- La2Ru2SiGe [Imma]: GGA-PBEsol volume per atom 21.1 Å³ per atom
- C16H20MnN6O8 [P-1]: r2SCAN+rVV10 volume per atom 8.5 Å³ per atom
- B2 TiRu: mBEEF volume per atom 14.3 Å³ per atom [measured: volume 14.42 Å³/atom (diffraction)]
- LiPbCl3 [Pnma]: r²SCAN volume per atom 22.8 Å³ per atom
- monoclinic MoO2 [P21/c]: AM05 volume per atom 10.8 Å³ per atom [measured: volume 10.83 Å³/atom (diffraction)]
- PdNi2Cu2In [P3m1]: r2SCAN-L volume per atom 13.4 Å³ per atom
- Nb11W [Cmmm]: GFN1-xTB (tight binding) volume per atom 18.7 Å³ per atom
- CaS2O6 [R3]: r2SCAN+rVV10 volume per atom 16.6 Å³ per atom